* TiFeCoGe [F$\bar{4}$3m, #216]: r2SCAN meta-GGA absorption of a small sphere in water (400 to 700 nm) 7.5 μm²/μm³, absorption of a small sphere in water (700 to 1350 nm) 4.5 μm²/μm³
* gamma-tellurium(IV) oxide [P2$_1$2$_1$2$_1$, #19]: r2SCAN meta-GGA lowest optical phonon at the zone centre (negative if imaginary) 53.79 cm⁻¹, mean electronic relative permittivity 4.565, long-wavelength refractive index (mean over directions) 2.137; vs experimental value: TeO2 (P41212): refractive index 2.35; TeO2 (alpha, tetragonal paratellurite, P41212): electronic permittivity 5.38 (single crystal, along c, 300 K, FT-IR reflectance)
* Mn$_2$CoCd [F$\bar{4}$3m, #216]: DFT (PBEsol) (remark: not the ground state) density 8.632 g/cm³, mean distance to the nearest neighbour 2.600 Å, lattice constant a 6.004 Å, mean distance from the Cd site to its 8 nearest neighbours 2.600 Å
* Mg3NiO4 [Pm-3m]: G0W0@HSE06 least direct gap within one spin by G0W0 from HSE06 6.30 eV, splitting of the conduction edge between the spins by G0W0 from HSE06 0.00 eV, band gap by G0W0 from HSE06 6.26 eV, splitting of the valence edge between the spins by G0W0 from HSE06 0.00 eV